- AuGa3O6 (P2/m, No. 10): PET-MAD, harmonic, on a structure that the potential relaxed and DFT didn't ω_upper/ω_lower of the lowest phonon gap (MLIP, 1 if none) 1.06, zero-point vibrational energy (ZPVE) from a machine-learning interatomic potential 69.7 meV per atom, vibrational contribution to the entropy at T = 298 K (ML potential) 196 J/(mol K)
- ReB2-type ruthenium diboride (RuB2) (P63/mmc, No. 194): PBEsol+DMFT γ 2.472 mJ/(mol K²); vs measured: RuB2 (Pmmn): Sommerfeld coefficient = 1.65 mJ/(mol K²) (from 0.085 to 3 K, from the heat capacity, on a polycrystal)
- Ru2W3CN4 (P3m1), on the lattice of Ti2W3CN4: PBEsol+DMFT γ 10.62 mJ/(mol K²)
- WC-type osmium monoboride (OsB): DFT (PBEsol) absolute entropy at 298.15 K 36.20 J/(mol K)